Simulation summary

r²SCAN+U predicts that NaPbFeO4 (Pmc21) has a cell volume per atom of 12.0 Å³/atom. DFT-HSE06 gives chalcopyrite ZnSiP₂ a HSE06 bulk modulus of 92 GPa, a shear modulus (HSE06) of 58 GPa and an E (HSE06) of 143 GPa. Experiment gives it a bulk modulus of 97.5 GPa (powder). BEEF-vdW predicts that In5GaP4Sb2 (Pmm2) (-0.8% biaxial strain in the (010) plane) has a cell volume per atom of 28.6 Å³/atom. DFT-r2SCAN predicts that Cs₂Na₂ThO₄ (C2/m) has a formation enthalpy of -2.28 eV/atom. r²SCAN+rVV10 gives NaHgAuS₂ (Pccm) an electron m* (∥ c) of 0.36 m_0, an effective electron mass in the b direction of 0.38 m_0 and an electron effective mass along [100] of 1.1 m_0. r²SCAN+rVV10 with HSE06 band edges predicts that La_{Sr} in SrCaSe₂ (P4/nmm) (in the growth limit that most favours this defect) (remark: further charges may be stable) has a defect formation energy at mid-gap of -0.81 eV. r²SCAN+U gives MgNiTi(PO₄)₃ (R3c) an unscreened plasma frequency of 1.03 eV, a root-mean-square Fermi velocity of 2.37 ×10⁵ m/s, a figure of merit ρ0λ of 117 ×10⁻¹⁶ Ω m², a lowest plasma frequency ωp of 1.00 eV, a maximum plasma frequency of 1.09 eV and a product of resistivity and electron mean free path along the most favourable axis of 108 ×10⁻¹⁶ Ω m². DFT-r2SCAN predicts that Cu2AuAlS4 (I-42m) has an ε′(633 nm) of 0.01 and an ε2 at 633 nm of 0.75. r²SCAN+U predicts that double perovskite Ca2MnReO6 (P21/c) has a closest Re–O contact distance of 1.88 Å, a closest Mn–O contact distance of 2.11 Å and a closest Ca–O contact distance of 2.31 Å. vdW-DF2 predicts that Sc2Te3 (Fddd) (+1.5% biaxial strain in the (100) plane) has a cell volume per atom of 33.5 Å³/atom. When unstrained Sc2Te3 (Fddd) is measured, the volume is 29.41 Å³/atom (298 K, diffraction). DFT-r2SCAN predicts that YHfIrO6 (P-31c) has a zz component of the Y electric-field-gradient tensor in its principal axis system of 3.32 ×10²¹ V/m², an EFG asymmetry parameter η at the Y site of 0.75 and an EFG asymmetry parameter η at the Hf site of 0.63. DFT-r2SCAN predicts that La4IrGe2 (C2/m) has a bulk resistivity times mean free path along the axis where the product is largest of 27.3 ×10⁻¹⁶ Ω m² and a charge-current spin polarization Pj of 2 %. r²SCAN with HSE06 band edges gives V_{H} in LiCa₂C₃H (P4/mbm) a full width at half maximum of the emission band at 300 K for hole capture at charge -1 of 0.42 eV. r²SCAN+rVV10 gives LaCu₂ (0001)/Ta₂O₅ (100) (remark: this method failed a lab check: work of separation) a work of separation of 1.71 J/m². DFT-HSE06 predicts that Sr vacancy in tetragonal SrTiO3 (I4/mcm) (remark: sensitive to the host's soft mode; the perfect host can distort, which the reference lacks) has a total magnetic moment in charge state -2 of 0 μ_B. r²SCAN+rVV10 gives TiAsS₄ (P2/m) an elastic constant C44 of 7.2 GPa, an elastic constant C55 of 10.8 GPa, an elastic constant C66 of 57.2 GPa, an elastic constant C15 of 2.2 GPa, an elastic constant C25 of -3.1 GPa and an elastic constant C35 of 0.5 GPa. HSE06 + SOC predicts that electrons in ZnAl4As4Se (R3m) has a thermopower S with 1e+18 carriers/cm³ at 900 K of -612 μV/K, a thermopower S with 1e+19 carriers/cm³ at 900 K of -415 μV/K, a thermopower S with 1e+20 carriers/cm³ at 900 K of -223 μV/K and a thermopower S with 1e+21 carriers/cm³ at 900 K of -75 μV/K. DFT-r2SCAN predicts that TiTaIrPt (I-4m2) has a size of the spin moment per titanium atom with spin-orbit interaction included of 0.36 μ_B. band alignment (HSE06, as a correction to r²SCAN+rVV10) gives the (102) face of NaCu₃Zn₂Sn₂Se₈ (P-4) (against: TiO2) (remark: from the mean of two faces 0.3 eV apart; a learned potential puts a cut that couldn't be used 0.07 J/m² lower) a HSE06 conduction band offset at the most stable surface relative to rutile TiO₂ of 0.41 eV, a hole barrier height from rutile TiO₂ (HSE06) of -2.72 eV and a lowest energy barrier for charge injection from rutile-phase TiO₂ with the HSE06 hybrid functional of -2.72 eV. DFT-r2SCAN predicts that Tl₃WO₃F₃ (R3) (P = 4 GPa) has a calculated lowest direct band-gap energy E_dir of 3.480 eV. r²SCAN+rVV10 predicts that CsAuThSe₃ (Cmcm) has a hole effective mass along [100] of 0.36 m_0, a hole effective mass along c of 1.4 m_0 and a hole effective mass along the b axis of 50 m_0. DFT-r2SCAN predicts that RuRhP (Pnma) has an unscreened plasma energy of the conduction electrons of 2.06 eV, a lowest of the three principal unscreened plasma energies of 1.91 eV, a position of the lowest plasmon resonance of 23.40 eV, an absorptance averaged over the solar spectrum in the opaque limit of 44 %, a daylight transmission at 10 nm thickness of 24 % and a width of the photon-energy range with hyperbolic dispersion of 0.00 eV. DFT-PBEsol gives the (10-10) surface of YRh4Ga2Al (R-3m) (5.0 Å film) a vacuum work function of 4.02 eV. r²SCAN+D3(BJ) predicts that C14H8Se2 (P21/c) (-1% biaxial strain in the (100) plane) has a maximum distance from Se to its first-shell neighbors of 1.883 Å.